| Crystal | Symmetry | System | measured | Method | Remark | Result |
|---|---|---|---|---|---|---|
| monoclinic NiP2S6 | P2 | - | - | r²SCAN+rVV10 | - | net spin moment 0.00 μB/atom |
| TaNb5Te4 | P4mm | - | - | r²SCAN+rVV10 | - | transport spin polarization (negative if minority spins dominate) 0.0 %; root-mean-square band velocity at E_F 5.56 10⁵ m/s; ω_p,min over all directions 1.43 eV; ρλ product 17.2 10⁻¹⁶ Ω m²; best-axis ρλ product 12.1 10⁻¹⁶ Ω m²; product of bulk resistivity and mean free path along the least favourable axis 105.1 10⁻¹⁶ Ω m² |
| cubic Rb3SbO3 | P213 | - | - | r2SCAN meta-GGA | - | net spin moment 0.00 μB/atom |
| tetragonal Y(BF4)F2 | I-4 | - | - | r2SCAN meta-GGA | - | volumetric mass density 3.29 g/cm3; cohesive energy E_c 5.69 eV atom⁻¹ |
| tetragonal SrNi12 | I4/mmm | - | - | r2SCAN meta-GGA | - | net spin moment 0.61 μB/atom |
| Ca3Ru6B5 | P-6m2 | - | - | r2SCAN meta-GGA | - | computed band gap E_g 0.00 eV |
| monoclinic YBi3O4S2 | Pm | - | - | HSE06 hybrid DFT | - | computed band gap E_g 2.11 eV |
| rhombohedral YGaO3 | R3c | - | - | MACE-MPA-0 (machine-learned potential) | - | B_0 122 GPa |
| scheelite-type terbium chromate(V) | - | u: 9.0, double counting: following, kelvin: 600 | - | PBEsol+DMFT at 600 K with U = 9 eV | 4f levels left out | magnetic-ion character at the poorer band edge in DMFT, set to 0 if gapless or if a wide band determines the gap 0.0 % |
| fcc nickel | - | - | volume 10.94 Å³/atom (diffraction) | WC | - | atomic volume 10.5 Å³ per atom |
| cubic Sr2HfZrO6 | Fm-3m | - | - | HSE06 hybrid DFT | - | E_form -3.40 eV atom⁻¹ |
| orthorhombic Na2LiPO4 | Pna21 | - | - | DD-r²SCANH | - | computed band gap E_g 9.22 eV |
| tetragonal LiGa2SbSe2 | I-4m2 | - | - | r²SCAN+rVV10 | - | volumetric mass density 4.75 g/cm3; signed distance to the hull of all other phases (positive above) 64 meV per atom; cohesive energy E_c 3.35 eV atom⁻¹ |
| orthorhombic RbH2AsO4 | Fdd2 | gap: G0W0 | - | the Bethe-Salpeter equation (on r²SCAN's bands) | - | BSE-calculated electron–hole binding energy of the lowest-lying spin-singlet exciton 1.725 eV; splitting between the lowest singlet and the lowest bright exciton 124 meV; offset above S_1 of the lowest singlet exciton that is not optically dark 0.000 meV; total oscillator strength f_tot of the first bright exciton 0.13 per nm³; f_osc (first bright exciton, optimal polarization) 0.4 per nm³; energy of the lowest singlet exciton relative to the lowest triplet 502.2 meV |
| hexagonal NaPdPtZn3 | P6/mmm | - | - | r2SCAN meta-GGA | - | net spin moment 0.00 μB/atom |
| tetragonal Li3Au2Ga3 | P-4m2 | - | - | DFT (PBEsol) | - | atomic volume 14.8 Å³ per atom |
| Rb2Co4O7 | C2 | - | - | r²SCAN+U | - | maximum on-site magnetic moment 2.69 μB; spontaneous magnetization 0.00 T; ferromagnetic stabilization energy relative to the lowest competing magnetic order -280 meV per magnetic atom |
| hexagonal WZr3Te8 | P-6m2 | - | - | rVV10 | doubtful: differences from other cells or methods may come from unequal k-meshes, smearings or other settings | VRH shear modulus G 14.38 GPa; modulus of elasticity (Hill average) 37.86 GPa; C11 81.11 GPa; C12 31.59 GPa; C13 13.70 GPa; C33 46.71 GPa |
| rock-salt lead telluride | Fm-3m | - | volume 33.73 Å³/atom (diffraction) | DFT (PBE) | - | atomic volume 35.2 Å³ per atom |
| tetragonal CsCuF4 | P4/nmm | - | - | r2SCAN meta-GGA | - | computed lowest direct bandgap 1.09 eV |
| orthorhombic PbSnTe2 | Cmmm | neutral vacant Te site (next to 2 Pb and 4 Sn), -1% equibiaxial strain in (110) ∥ cubic {100}, supercell size: 32 atoms, pure elemental reservoirs | - | PET-MAD-S 1.6 (machine-learned potential) | - | defect formation enthalpy ΔH_f 2.15 eV |
| CsAu | P63/mmc | - | - | r²SCAN+rVV10 | - | E_form -0.32 eV atom⁻¹ |
| monoclinic ordered W0.5Mo0.5O2 | Cm | sheet, 2L | - | PBE+D3(BJ) | - | cleavage energy E_cl 0.47 J m⁻² |
| Tl2Ba3N4 | Pnna | - | - | r2SCAN meta-GGA | - | atomic volume 21.4 Å³ per atom |